Computed values

Q: What does DFT (LDA) give for La2YAlO6 in R-3?
A: The hole effective mass (harmonic mean over directions) is 1.388 m_0, the GH is 46.93 GPa, the aggregate Young's modulus Y (VRH) is 128.8 GPa, the stiffness matrix element C11 is 289.0 GPa and the stiffness matrix element C12 is 134.6 GPa.

Experimentally, SrRh2P2 (I4/mmm) has a = 3.937, c = 11.715 Å (single crystal, 297.9 K, single-crystal X-ray diffraction).
Q: What does DFT-PBEsol give for SrRh2P2 in I4/mmm?
A: The theoretical density is 6.622 g/cm³, the ⟨dNN⟩ is 2.514 angstrom, the a-axis lattice constant is 3.901 angstrom, the lattice parameter c is 11.71 angstrom and the mean Sr-site bond distance (CN = 20) is 3.470 angstrom.

Q: What does DFT-PBEsol give for CuInO2 in P6_3/mmc (using the CuGaO2 cell parameters)?
A: The ⟨dNN⟩ is 1.816 angstrom and the mean In-site bond distance (CN = 6) is 2.046 angstrom.

Task: estimate the r2SCAN+U result for Rb2VCl6 in I4/mmm.
Answer: formation energy -1.8 eV atom⁻¹